Calculated properties

* barium strontium gold antimonide BaSr3Au4Sb4 (C2/m): DFT (LDA) theoretical band-gap energy 0.00 eV
* thallium aluminum vanadium fluoride TlAlVF6 (Imma): r2SCAN+U magnetization M 0.00 μB/atom
* TaSe2H (R3m), on the lattice of TaS2H: SCAN theoretical band-gap energy 1.56 eV
* silver vanadium oxide Ag3VO4 (I-42m): DFT-r2SCAN atomic volume 15.2 Å3/atom; vs experiment: Ag3VO4 (C2/c): volume 14.55 Å³/atom (153 K, diffraction)
* La2PdZn7 (P-4m2): DFT-r2SCAN imaginary part of the interband dielectric function at 3 eV 6.1, imaginary part of the interband dielectric function at 5 eV 7.7
* intermetallic Ca2PtZn (Amm2): DFT-r2SCAN electric field gradient Vzz at Zn 5.75 ×10²¹ V/m², asymmetry parameter η of the Zn EFG tensor 0.98, magnitude of CQ(Zn) 17.0 MHz, highest nuclear quadrupole resonance frequency of zinc 4.50 MHz
* WSeS (C2/m): rev-vdW-DF2 total energy minus that of the C2/m configuration in which 65% of pairs are unlike 9.987 meV/atom
* Ba2In5Ge3 (P-4m2): DFT-r2SCAN electric field gradient Vzz at Ba 0.69 ×10²¹ V/m², asymmetry parameter η of the Ba EFG tensor 0.69, magnitude of CQ(Ba) 3.96 MHz, highest nuclear quadrupole resonance frequency of barium 2.13 MHz
* As2Se3 (C2/m): DFT-HSE06 theoretical band-gap energy 1.08 eV; vs experiment: As2Se3 (amorphous): optical gap 1.76 eV (300 K, liquid quenched)
* In2SnGeTe4 (P2/m): WC D(E) averaged from about 0.2 eV below to about 0.2 eV above EF 0.438 states/eV per atom
* cesium silver beryllium chloride CsAgBe2Cl6 (C2/c): r2SCAN+rVV10 nearest-neighbour Be–Cl distance 1.88 Å, nearest-neighbour Ag–Cl distance 2.64 Å, nearest-neighbour Cs–Cl distance 3.55 Å
* HfZr2SSe5 (P3m1): DFT-PBEsol (remark: doubtful: the gap is so narrow that the bands may be inverted) conduction-band effective mass 0.43 m₀
* chromium nickel silicide CrNi9Si2 (P4/mmm): DFT-r2SCAN density of states at the Fermi level 0.62 per eV per atom
* actinium silver iridium oxide Ac2AgIrO8 (P-1), 193Ir Mössbauer parameters: DFT-r2SCAN Ir isomer shift δ (vs. Ir metal) 1.40 mm/s
* tantalum niobium carbide Ta2NbC3 (Immm): DFT-r2SCAN density of states at the Fermi level 0.31 per eV per atom
* Hf7ZrO16 (P-1), Nb on Zr's site: r2SCAN with HSE06 band edges (0/-) acceptor level above the valence band 4.26 eV
* intermetallic Sr8RhAu2 (C2/m): DFT-r2SCAN plasma energy ħω_p 1.98 eV, r.m.s. Fermi speed 3.13 ×10⁵ m/s, resistivity–mean free path product (ρλ) 43.0 ×10⁻¹⁶ Ω m², plasma frequency along the direction where it is lowest 1.83 eV, maximum Drude plasma frequency 2.16 eV, resistivity–mean free path product along the best axis 38.7 ×10⁻¹⁶ Ω m²
* YInO3(10-10) deposited on YCuO2(11-22): r2SCAN+rVV10 with HSE06 band edges ΔEv (YInO3 relative to YCuO2) -1.77 eV, ΔEc (YInO3 relative to YCuO2) -2.13 eV
* NdAuSb (P63/mmc), (10-10) surface, ending in 0.5 Nd (out of 2 Nd) over Au (out of AuSb), Sb (out of AuSb), 1.5 Nd (out of 2 Nd) and AuSb: DFT-r2SCAN surface relaxation Δz of the outer Nd atoms (relative to the slab center, outward positive) -0.44 Å
* intermetallic Ta2WCr (P4/mmm): DFT-r2SCAN CIE 1976 lightness 76, a* (CIELAB colour) 1, yellowness (b*) -1, chroma C* 1
* Ti4AlC2As (P-6m2): DFT-r2SCAN enthalpy of formation -0.92 eV/atom
* S39Sb33Te17Ag11 glass: r2SCAN+rVV10 (remark: a learned potential made the glass) mass density 5.071 g/cc, modulus of elasticity 22.9 GPa, average distance between bonded atoms 2.645 Å, formation energy -0.120 eV/atom
* yttrium platinum oxide Y5Pt2O12 (C2/m): DFT-r2SCAN enthalpy of formation -2.80 eV/atom
* Ca6Te2S3Se (C2): DFT-PBEsol theoretical lowest direct band-gap energy E_dir 2.162 eV